At the r²SCAN level, tetragonal AgBiMo2O8 in I-4 shows a static relative permittivity of 67. Experiment gives AgBiMo2O8 (alloy, I41/a) a static permittivity of 30 (microwave dielectric measurement). At the GGA-PBEsol level, triclinic Cs2Ag2ZrS3Se in P1 shows a static relative permittivity of 9.